Computed values

CrInTe2 in No. 166 | r2SCAN+rVV10 | density of states at the Fermi level with spin-orbit coupling 0.63 per eV per atom
C16H12N2O4S in No. 2 | r2SCAN+rVV10 | volume per atom 9.6 A^3/atom
TaKN2 in No. 122, (110) surface plane, 8.2-Å-thick slab | HSE06 | specific surface energy 1.77 J/m²
As4SeO7 in P-1 | rev-vdW-DF2 (remark: doubtful) | m_e* 1.34 mₑ
C4H6AgN3 in I-42d | r2SCAN+rVV10 | crystal density 2.50 g cm⁻³
In4Co2Sc3 in No. 174 | r2SCAN | bulk modulus 83 GPa
C12H24Br2FeN24O6 in No. 2 | r2SCAN+rVV10 | nitrogen 2p occupation number per atom 2.8 | occupied N 2p band centre relative to the VBM -5.93 eV | hydrogen 1s occupation number per atom 0.5 | occupied H 1s band centre relative to the VBM -8.43 eV | bromine 4p occupation number per atom 5.7 | occupied Br 4p band centre relative to the VBM -1.80 eV
Ru2CaC2 in No. 70 | optB88-vdW | enthalpy of formation -0.19 eV atom⁻¹
Ru2NaRb3O8 in No. 164 | r2SCAN with the gap of HSE06, with independent particles | film extinction coefficient at 365 nm 0.16 | thin-film refractive index (n) at λ = 365 nm 2.10
PtTiSe4 in No. 164 | rVV10 | lowest optical phonon frequency at Γ (imaginary shown as negative) 30.20 cm-1
Mg(H2PO4)2·2H2O in No. 14, holes in the valence band | HSE06 + SOC (remark: The holes are so heavy that they may hop rather than move in bands, which the calculation assumes) | Seebeck coefficient α for a doping density of 1e+18/cm³ at room temperature 796 μV/K | Seebeck coefficient α for a doping density of 1e+19/cm³ at room temperature 597 μV/K | Seebeck coefficient α for a doping density of 1e+20/cm³ at room temperature 399 μV/K | Seebeck coefficient α for a doping density of 1e+21/cm³ at room temperature 200 μV/K
PtP2O6 in No. 53, point defect Cl_{O}, 8i site, fractional coordinates 0.11, 0.26, 0.83, growth regime where this defect forms most readily | r2SCAN with HSE06 band edges | formation energy with the Fermi level at midgap 3.57 eV
Au2MgO4 in No. 88 | r2SCAN shifted to the HSE06 gap | refractive index extrapolated to infinite wavelength 2.52 | electronic contribution to the dielectric constant 6.37 | n at 589 nm 2.67 | birefringence Δn at long wavelengths 0.166 | birefringence at a wavelength of 589 nm 0.186 | Abbe number V_d 13
Bi3InTe6 in Pm | r2SCAN+rVV10 | volume per atom 35.3 A^3/atom
CuAgGeSe3 in No. 9 | r2SCAN | calculated E_g^dir 0.15 eV
Al3GaN4 in No. 160, +2% biaxial strain in (0001), no Poisson relaxation | LDA | calculated minimum direct energy gap 2.960 eV [measured: Al0.75Ga0.25N (alloy, wurtzite, P63mc): band gap 5.25 eV (film, 300 K, deep-UV photoluminescence)]
Gd3VO7 in C2221 | r2SCAN | m_e* 2.00 mₑ
Y6C3Cl5 in No. 12 | r2SCAN | N(E_F) 0.16 per eV per atom
ZnAg3F6 in No. 14 | r2SCAN shifted to the HSE06 gap | calculated optical absorption onset relative to E_g 0.01 eV | threshold energy for direct absorption of 10 per micrometer 1.66 eV | optical absorption coefficient for vertical transitions at a wavelength of 589 nm 28 per μm | ideal PCE at 0.5 μm absorber thickness (direct transitions only) 29.2 %
Ca4InGeN2 in Amm2 | r2SCAN | indium 5s occupation number per atom 1.4 | In 5s-band center vs. E_F (occupied states) -5.26 eV | indium 5p occupation number per atom 2.3 | In 5p-band center vs. E_F (occupied states) -2.19 eV | germanium 4s occupation number per atom 1.6 | Ge 4s-band center vs. E_F (occupied states) -8.05 eV
LaPtAl in Pnma | r2SCAN | N(E_F) 0.42 per eV per atom
LaRbO2 in No. 160 | PBEsol | bulk modulus 67 GPa
RhTaHf2 in No. 123 | r2SCAN | hyperbolic window width 0.00 eV | average interband dielectric loss factor ε″ over the 800–2500 nm band 48
Sc3SiN in No. 127 | r2SCAN | resistivity–mean free path product along the worst axis 19.3 ×10⁻¹⁶ Ω m² | charge-current spin polarization P_j -9 %
GaCuPt2Y in No. 119 | r2SCAN | Pt–Cu nearest-neighbor distance 2.57 Å | Pt–Ga nearest-neighbor distance 2.57 Å | Y–Pt nearest-neighbor distance 3.00 Å
CaAgSe2O8 in No. 12 | r2SCAN | mean Bader atomic volume of silver 15.5 Å3 | mean Bader atomic volume of calcium 12.3 Å3 | mean Bader atomic volume of selenium 8.5 Å3 | mean Bader atomic volume of oxygen 16.3 Å3
Cu2BaF8 in No. 97 | r2SCAN | effective mass of holes in the a–b plane 8.8 mₑ
ThMnRa2O6 in No. 225 | r2SCAN+U | density-of-states mass of conduction electrons 14 mₑ | effective DOS N_c (T = 300 K) 1.3e+21 cm^-3 | energy of the next same-spin conduction band above the lowest conduction band 0.00 eV | valence-band hole effective mass 1.9 mₑ | m_dh* 9.7 mₑ | effective density of states for holes at room temperature 7.5e+20 cm^-3
Ca2Mg(PO4)2·2H2O in No. 2, temp. 300 K | r2SCAN | lattice thermal conductivity along the a axis 4.3 W/m-K | lattice thermal conductivity along the b axis 4.2 W/m-K | lattice part of the thermal conductivity along c 3.2 W/m-K
V4SnO12 in No. 5 | r2SCAN (remark: signs depend on the cell's orientation) | r22 2.75 pm/V | r43 2.53 pm/V | r32 1.78 pm/V | r61 1.45 pm/V | r63 -1.15 pm/V | r12 0.88 pm/V
CoCu2YBa2O7 in No. 47 | HSE06 | calculated VBM–CBM gap 1.43 eV
B-type aluminum metaphosphate, (011) surface plane, outermost layer AlO3, subsurface P | r2SCAN | specific surface energy 0.84 J/m²